DFT results

Co₂FeGa [No. 123] by r²SCAN => volume per atom 11.7 Å³ per atom [observed: Co2FeGa (Fm-3m): volume = 11.80 Å³/atom (diffraction)]
K₄Np₃VS₈ [No. 166] by r²SCAN+rVV10 => volume per atom 25.2 Å³ per atom
Na₂PtS₂ [No. 71], -0.8% uniaxial strain along [010] by r²SCAN => volume per atom 19.7 Å³ per atom
LaYFe₂Ge₂Si₄ [No. 38] by r²SCAN => volume per atom 16.9 Å³ per atom